{"compound": "tetragonal TcKRb2O4", "space_group": "I-4", "system": "pressurized to 7.5 GPa", "method": "DFT-PBEsol", "V/N [Å3/atom]": 17}
{"compound": "monoclinic Be2Zn3O5", "space_group": "P21", "method": "DFT-r2SCAN", "enthalpy of formation [eV/atom]": -2.1}
{"compound": "tetragonal NaBH4", "space_group": "P42/nmc", "method": "DFT-HSE06", "optical permittivity ε_opt": 2.45, "refractive index n": 1.56, "Δn": 0.016, "below-gap reflectance": 0.048, "αel [Å³ per formula unit]": 4.16, "experimental value": "NaBH4 (cubic, Fm-3m): refractive index = 1.542 (at 589 nm)"}
{"compound": "CaLaON", "space_group": "R3m", "method": "DFT-r2SCAN", "dE_g/dP [meV/GPa]": -19.9, "calculated slope of Eg versus the natural logarithm of volume [eV]": 2.19, "calculated slope of the minimum direct gap vs. ln(V/V0) [eV]": 1.86, "bulk modulus B [GPa]": 110}
{"compound": "monoclinic Mn4NiO8", "space_group": "C2/m", "system": "calculated at 300 K", "method": "r²SCAN+U", "upper cut-off frequency enclosing 50% of the integrated spectral thermal conductivity κ(ω) for 100 nm grains [cm⁻¹]": 119, "upper cut-off frequency enclosing 90% of the integrated spectral thermal conductivity κ(ω) for 100 nm grains [cm⁻¹]": 346}
{"compound": "rhombohedral NiCoGeSi3", "space_group": "R3m", "method": "DFT-PBEsol", "minimum optical phonon frequency ω_min at the Γ point (imaginary modes negative) [cm⁻¹]": 101.3}
{"compound": "Mn3PdPt12", "space_group": "P4/mmm", "method": "DFT-r2SCAN", "V/N [Å3/atom]": 15}
{"compound": "tetragonal GaIr5Ti4", "space_group": "P4/mmm", "method": "DFT-r2SCAN", "mean Bader effective charge QB of Ti [e]": 1.55, "mean Bader effective charge QB of Ir [e]": -1.40, "mean Bader effective charge QB of Ga [e]": 0.78}
{"compound": "tetragonal NbSrO2N", "space_group": "I4cm", "method": "DFT-HSE06", "calculated electronic band gap [eV]": 2.7, "experimental value": "NbSrO2N (perovskite, I4/mcm): band gap = 1.8 eV (powder, UV-vis diffuse reflectance spectroscopy)"}
{"compound": "hexagonal CrScTe3", "space_group": "P6322", "method": "DFT-HSE06", "enthalpy of formation [eV/atom]": -0.9}
{"compound": "hexagonal AlCuMg14", "space_group": "P-6m2", "system": "neutral copper self-interstitial (Cu_i), 48-atom supercell", "method": "DFT-HSE06", "remark": "doubtful", "DOS within ~0.4 eV of EF [states/eV per atom]": 0.290}
{"compound": "monoclinic Ge2SiAs3", "space_group": "C2/m", "system": "silicon-site vacancy (V_Si)", "method": "r²SCAN+rVV10 with HSE06 band edges", "remark": "further charges may be stable", "(0/−) acceptor level above the valence band [eV]": 0.56, "(0/−) acceptor level below the conduction band [eV]": 0.54, "(−/2−) double acceptor level above the valence band [eV]": 0.84, "(−/2−) double acceptor level below the conduction band [eV]": 0.26}
{"compound": "Hf2GeSiO8", "space_group": "I-4", "system": "+1.5% biaxial strain in the (001) plane", "method": "DFT-r2SCAN", "V/N [Å3/atom]": 10}
{"compound": "monoclinic V3Mg3CuKO12", "space_group": "C2/c", "method": "r²SCAN+U", "D_calc [g/cm3]": 3.53, "signed distance to the hull of all other phases (positive above) [meV atom⁻¹]": -12}
{"compound": "monoclinic ordered Bi2Te2.5S0.5", "space_group": "Cm", "system": "p-type carriers", "method": "HSE06+SOC", "Seebeck coefficient S at T = 600 K and doping concentration 1e+18 cm⁻³ [uV/K]": -7, "Seebeck coefficient S at T = 600 K and doping concentration 1e+19 cm⁻³ [uV/K]": 55, "Seebeck coefficient S at T = 600 K and doping concentration 1e+20 cm⁻³ [uV/K]": 172, "Seebeck coefficient S at T = 600 K and doping concentration 1e+21 cm⁻³ [uV/K]": 55}
{"compound": "rhombohedral Al4AuCaGe2", "space_group": "R-3m", "system": "neutral germanium on the gold site (Ge_Au), 32 atoms per supercell, pure elements as reference", "method": "SevenNet-0 (machine-learned potential)", "formation energy [eV]": 1.6}
{"compound": "cubic AlKCs2H6", "space_group": "Fm-3m", "method": "DFT (LDA)", "remark": "without LO-TO splitting", "highest phonon wavenumber at q = 0 (without LO–TO splitting) [cm⁻¹]": 1531}
{"compound": "triclinic N4H14S2O8", "space_group": "P-1", "method": "r²SCAN+rVV10", "energy above hull (E_hull) [meV atom⁻¹]": 45, "E_coh [eV/atom]": 3.77, "D_calc [g/cm3]": 1.98}
{"compound": "orthorhombic Al6Rh5Mg", "space_group": "Immm", "method": "DFT-r2SCAN", "rigidity modulus [GPa]": 84.2, "modulus of elasticity [GPa]": 218, "Poisson coefficient": 0.29, "D_calc [g/cm3]": 7.06, "bulk modulus B [GPa]": 177, "universal anisotropic index": 0.86}
{"compound": "orthorhombic Fe3MoV4", "space_group": "Pmmm", "method": "DFT-r2SCAN", "interband part of Im ε(ω) at a photon energy of 3 eV": 24, "interband part of Im ε(ω) at a photon energy of 5 eV": 9.8}
{"compound": "triclinic Ru7Ca2O18", "space_group": "P-1", "method": "DFT-r2SCAN", "maximum integrated spin magnetization within an atomic sphere [μ_B]": 1.22}
{"compound": "monoclinic NpScMg2N4", "space_group": "P2/m", "method": "DFT-r2SCAN", "energy above hull (E_hull) [meV atom⁻¹]": 51, "E_coh [eV/atom]": 5.32, "D_calc [g/cm3]": 6.74, "SOC-corrected formation energy [eV/atom]": -1.471}
{"compound": "orthorhombic NiTi2B2", "space_group": "Cmmm", "method": "DFT-r2SCAN", "volume scaling exponent of the magnetic moment": 8.86, "bulk modulus B [GPa]": 212}
{"compound": "Ge22Sb22Te22Se34 glass (at.%)", "method": "r²SCAN+rVV10", "remark": "a learned potential made the glass; this method failed its lab check; its conductivities tend to be low", "Allen-Feldman thermal conductivity at 600 K [W/(m·K)]": 0.157}